DFT results

At the r2SCAN+U level, Fe2O2(TeO3) (P21/c) shows a K/μ of 1.77, a longitudinal speed of sound of 5.85 km/s, a shear sound velocity of 3.32 km/s, an average elastic wave velocity v_m of 3.69 km/s, a Θ_D of 472 K and a minimum phonon thermal conductivity of 1.3 W m⁻¹ K⁻¹.
According to HSE12, AsCa2NSr (P4/mmm, tetragonal) has a calculated direct band gap of 1.337 eV.
At the HSE level, BrLuMoO4 (P-1, triclinic) (under uniaxial strain of -1.6% in the [001] direction) shows a calculated direct band gap of 3.250 eV, an energy relative to the unstrained structure of 1.404 meV per atom and a σ_uniaxial (tensile > 0) of -1.620 GPa.
At the r2SCAN+rVV10 level, InNaSb2 (P-421m, tetragonal) shows an average volume per atom of 30.0 Å3/atom.
At the r2SCAN+rVV10 level, C20H18N4 (P-1, triclinic) shows a stiffness matrix element C24 of 13.6 GPa, a stiffness matrix element C25 of 3.9 GPa, a stiffness matrix element C26 of 4.1 GPa, a stiffness matrix element C34 of 6.2 GPa, a stiffness matrix element C35 of 3.4 GPa and a stiffness matrix element C36 of 2.6 GPa.
At the r²SCAN level, Ge4Hf2Pd4Sc (Immm, orthorhombic) shows a DOS at E_F with SOC of 0.45 per eV per atom.
According to r²SCAN, GaPd6V (P4/mmm, tetragonal) has a maximum local spin magnetic moment μ_spin within a sphere of 1.58 μB.
At the r2SCAN+rVV10 level, As2SeY3 (Immm, orthorhombic) shows a bulk modulus B of 85 GPa.
At the r2SCAN+rVV10 level, half-Heusler AuMnSb shows a calculated band gap of 0.00 eV.
According to r²SCAN, Mg4PdRhSi2 (P-6m2, hexagonal) has an Im ε_inter at ħω = 3 eV of 12 and an Im ε_inter at ħω = 5 eV of 7.0.
According to r²SCAN, C3Ge3Hf2Ta4 (C2/c, monoclinic) has a distance between the nearest tantalum and carbon atoms of 2.19 Å, a distance between the nearest hafnium and carbon atoms of 2.27 Å and a distance between the nearest tantalum and germanium atoms of 2.74 Å.
In the lab, UMoO6 (P21/c) shows a formation enthalpy of -1972 kJ/mol (at 298 K, by scanning calorimetry of its decomposition). At the r²SCAN level, UMoO6 (uranyl molybdate) (P21/c, monoclinic) shows a formation energy per atom of -2.68 eV/atom.
At the r2SCAN+rVV10 level, CuKPuSe3 (Cmcm, orthorhombic) shows a distance between the nearest copper and selenium atoms of 2.41 Å, a distance between the nearest plutonium and selenium atoms of 2.82 Å and a distance between the nearest potassium and selenium atoms of 3.28 Å.
According to r²SCAN, EuGa3LaO7 (Cmm2, orthorhombic) has a μ_0M of 0.47 T and a degree of spin polarisation at the Fermi energy of 89 %.
According to r2SCAN with spin–orbit coupling, Al4MgO8V (R3m, rhombohedral) has an orbital contribution to the V magnetic moment with spins oriented along the c axis of -0.020 μB and a V orbital moment for magnetization along the a axis of -0.021 μB.
According to r2SCAN+rVV10, C28H26CuN4O6 (P-1, triclinic) has a C 2p orbital occupancy per atom of 2.7, an occupied C 2p band centre relative to the VBM of -5.21 eV, an O 2p orbital occupancy per atom of 4.7 and an occupied O 2p band centre relative to the VBM of -3.62 eV.
At the r²SCAN level, the (21-30) surface of VS (vanadium(II) sulfide) (P63/mmc, hexagonal) (outermost layer S, subsurface 2 V, S and S, from the bulk band edges) shows a CBM depth below vacuum of 3.56 eV.
According to GGA-PBEsol, Pb3O4 (P42/mbc) has an electron band mass of 0.36 m0.
At the r²SCAN level, Cu6ScZr (Pmm2, orthorhombic) shows a L* of 76, an a* value of 3, a color parameter b* of 1 and a C* of 3.
According to HSE, the (001) surface of Ag2Mo2O7 (disilver dimolybdate) (P-1, triclinic) (outermost layer Ag, subsurface O, from the bulk band edges) has a surface ionization energy of 6.76 eV.
According to r²SCAN, Nb2PtRh3 (Cmmm, orthorhombic) has a DOS at E_F with SOC of 0.76 per eV per atom and a cohesive energy E_c including the spin-orbit interaction of 6.17 eV/atom.
According to HSE, LuWF6 (Fm-3m) (remark: doubtful: the result may have an error that comes from the set-up or the analysis) has a softest optical mode frequency at q = 0 (negative if unstable) of -1465 cm⁻¹.
At the r²SCAN level, Ni3Pd2(10-11) (R-3m, rhombohedral) (outermost layer Ni, subsurface Pd, Ni and Pd) shows a mean tensile surface stress (τ_11 + τ_22)/2 of 1.4 N/m.
At the r²SCAN level, As2BaV2 (I4/mmm, tetragonal) shows a L* of 63, an a* value of -3, a color parameter b* of -4 and a C* of 5.
At the r²SCAN level, H5Li4Tc (I4/m, tetragonal) shows a calculated band gap of 0.96 eV.
At the HSE level, Cd vacancy in HgCd2S3 (Cc) (site 4a at 0.5 0.08 0.5) (remark: further charges may be stable) shows a (4+/2+) CTL above the VBM of 0.23 eV, a (4+/2+) CTL below the CBM of 1.29 eV, a (2+/0) CTL above the VBM of 0.68 eV, a (2+/0) CTL below the CBM of 0.84 eV, a (0/2−) CTL above the VBM of 1.00 eV and a (0/2−) CTL below the CBM of 0.53 eV.
According to r2SCAN+rVV10 with HSE06 band edges, Nb on Hf's site in Hf2TeS6 (C2/m) (remark: further charges may be stable) has a FWHM at room temperature of the luminescence from hole capture by a centre of charge 0 of 0.33 eV.
At the r2SCAN+rVV10 level, LaAgOSe (P4/nmm) shows a formation energy per atom of -2.25 eV/atom.
At the HSE level, the point defect V(Mg)^× (6-fold site) in Mg4O8SiTi (C2/m, monoclinic) (28 atoms per supercell) shows a calculated largest E_g near the Fermi energy of 2.143 eV, a calculated energy gap between occupied and unoccupied states of 0.934 eV, a cell spin magnetic moment of 2 μB and a largest local magnetic moment (spin contribution) of 0.599 μB.
At the r2SCAN+rVV10 level, Aea2 Si2CN4(100) on I-42d AgInTe2(001) shows a work of separation of 0.448 J m⁻², a minimum atom–atom distance between film and substrate of 2.10 Å and an interface dipole potential of -0.269 eV.
According to r²SCAN, CoIrMnNb (Pmmm, orthorhombic) has a ħω_p (intraband, unscreened) of 4.60 eV, a smallest eigenvalue of the unscreened plasma frequency tensor of 3.89 eV, a lowest bulk plasmon energy of 14.98 eV, a percentage of solar radiation absorbed by an opaque slab of 44 %, a visible light transmission (VLT) through a 10 nm film of 17 % and a spectral extent of optical hyperbolicity of 0.00 eV.
At the r²SCAN level, Ag5SF2 (Cm) shows an average volume per atom of 16.4 Å3/atom.